formula & space group & system & theory & remark & result & measured \\
\hline
CoPd$_{4}$Al$_{5}$ & P4/mmm & - & r²SCAN & - & nearest neighbours (Co–Al) 2.51 Å; nearest neighbours (Pd–Al) 2.62 Å & - \\
CsYbO2 & R-3m & - & MACE-MPA-0 (machine-learned potential) & doubtful: it relaxed to a cell whose proportions differ from the given one's by over 8% & energy of formation -1.98 eV per atom & - \\
SrAg(SO4)2 & P-1 & - & r²SCAN & - & volume 12.6 Å³ per atom & - \\
Rb2PuBr4F2 & C2/m & - & r2SCAN+rVV10 & - & electron density of states mass 13 m_e; effective density of conduction states at 300 K 1.2e+21 per cm³; distance to the next conduction band of its spin 0.05 eV; distance to the conduction bottom of the other spin 1.30 eV; hole mass 1.4 m_e; hole density of states mass 0.94 m_e & - \\
ZnGeAsP & I-42d & random alloy & HSE & - & computed band gap with spin-orbit coupling 1.58 eV; computed least direct gap 1.66 eV; computed gap bowing 0.16 eV & - \\
Mg$_{6}$IrZn & I4/mmm & - & r²SCAN & - & density of states within about 0.4 eV of the Fermi level 0.301 states/eV per atom & - \\
USbSe$_{4}$ & C2/m & - & r2SCAN+rVV10 & - & mean electron mass 5.60 electron masses & - \\
Cu$_{4}$SnP$_{10}$ & R3m & C$_\text{P}$ center, 3a position (0, 0, 0.87), optimal growth conditions for forming this defect & r2SCAN with HSE06 band edges & - & formation energy with Fermi level at valence band top (charge +1) 2.86 eV; formation energy with Fermi level at valence band top (charge 0) 2.47 eV; formation energy with Fermi level at valence band top (charge -1) 2.49 eV & - \\
LaCuGa11 & C2/m & - & r²SCAN & - & volume 18.2 Å³ per atom & - \\
Pd$_{14}$AuSn & Amm2 & - & r²SCAN & - & net moment 0.19 μB per atom & - \\
Rh(001) on a LaAlO$_{3}$(10−14) (rhombohedral perovskite structure) substrate & - & - & r2SCAN+rVV10 & - & spacing 1.75 Å & - \\
RuO2 & P42/mnm & - & PET-OMat-S (machine-learned potential) & - & lowest optical phonon at the zone centre (negative if imaginary) 193.1 cm⁻¹ & - \\
InCoF$_{6}$ & R-3 & Zn$_\text{In}$ center, 1 in every 4 substituted & MS-PBEl & - & spin polarisation near the Fermi level -14.81 %; net spin moment of the cell 15.85 μB; largest spin moment on one atom 3.285 μB & - \\
Fr$_{2}$NpCl$_{6}$ & Fm-3m & - & r2SCAN+rVV10 & - & energy of formation -2.37 eV per atom & - \\
ZrTaV$_{4}$ & I2$_{1}$2$_{1}$2$_{1}$ & - & GGA-PBEsol & - & volume 15.3 Å³ per atom & - \\
tetragonal As$_{2}$O$_{5}$ & - & temp. 300 K & r²SCAN & - & frequency below which heat is carried in 100 nm grains (50%) 96 cm-1; frequency below which heat is carried in 100 nm grains (90%) 229 cm-1 & - \\
InGa$_{4}$P$_{2}$Sb$_{3}$ & R3m & - & rev-vdW-DF2 & - & density of states within about 0.2 eV of the Fermi level 0.036 states/eV per atom & - \\
melilite-type Sr$_{2}$MnGe$_{2}$O$_{7}$ & - & - & HSE & - & electronic permittivity 2.93; refractive index 1.71; birefringence 0.005; reflectance below the gap 0.069; electronic polarisability 17.1 Å³ per formula unit & - \\
CuMnCr$_{4}$Se$_{8}$ & F-43m & temp. 300 K & r²SCAN & - & frequency below which heat is carried (50%) 42 cm-1; frequency below which heat is carried (90%) 91 cm-1 & - \\
gamma′-GaSe & R-3m & CB electrons & r2SCAN + spin-orbit coupling & - & Seebeck coefficient at 900 K (doping 1e+18 per cm³) -587 μV/K; Seebeck coefficient at 900 K (doping 1e+19 per cm³) -394 μV/K; Seebeck coefficient at 900 K (doping 1e+20 per cm³) -226 μV/K; Seebeck coefficient at 900 K (doping 1e+21 per cm³) -106 μV/K & - \\
K$_{2}$InPuF$_{8}$ & I-4m2 & - & r²SCAN & - & net moment 0.42 μB per atom & - \\
Ag$_{2}$PSe$_{5}$ & P1 & - & r2SCAN+rVV10 & metallic, and in good metals electrons carry most of the heat & bulk over shear modulus 2.28; longitudinal sound speed 2.95 km/s; transverse sound speed 1.55 km/s; mean sound speed 1.74 km/s; Debye temperature 178 K; minimum lattice thermal conductivity 0.40 W/(m K) & - \\
Ag$_{2}$BeSnSe$_{4}$ & I-42m & - & r²SCAN & - & shear modulus 18 GPa; Young's modulus 50 GPa & - \\
La3Ni2Ge7 & Cmmm & - & r²SCAN & - & resistivity times mean free path along worst axis 47.2 ×10⁻¹⁶ Ω m² & - \\
UTaN$_{2}$ & Pnma & - & r²SCAN & - & volume 12.7 Å³ per atom & - \\
Mg$_{3}$V$_{7}$Si$_{5}$O$_{20}$ & C2/m & (2 0 1)-oriented surface & r2SCAN+U & may be polar & surface energy 1.82 J/m² & - \\
CaLaNS & R3m & temp. 300 K & r²SCAN & - & median free path (heat carriers) 23 nm; median speed (heat carriers) 2.7 km/s; median lifetime (heat carriers) 7.7 ps & - \\
Cu$_{2}$ZnSiTeS$_{3}$ & Cm & (0 0 1)-oriented surface & r2SCAN+rVV10 & may be polar & surface energy 1.10 J/m² & - \\
ZnHgS$_{2}$ & P3m1 & constrained to the ZnHgSe$_{2}$ lattice & Stillinger-Weber (force field) & - & lowest optical phonon at the zone centre (negative if imaginary) 44.38 cm⁻¹ & - \\
kesterite CdCu$_{2}$GeSe$_{4}$ & - & - & HSE & - & computed smallest direct gap 1.067 eV; median energy of the optical transitions 5.277 eV & CdCu2GeSe4 (tetragonal stannite, I-42m): band gap 1.2 eV (single crystal, 300 K, optical absorption) \\
NaPuO(AsO$_{4}$) & C2/c & - & r²SCAN & - & magnetisation 0.38 T & - \\
pyrochlore Y$_{2}$Ge$_{2}$O$_{7}$ & - & positive charge carriers (holes) & r2SCAN + spin-orbit coupling & - & Seebeck coefficient at 900 K (doping 1e+18 per cm³) 848 μV/K; Seebeck coefficient at 900 K (doping 1e+19 per cm³) 649 μV/K; Seebeck coefficient at 900 K (doping 1e+20 per cm³) 451 μV/K; Seebeck coefficient at 900 K (doping 1e+21 per cm³) 251 μV/K & - \\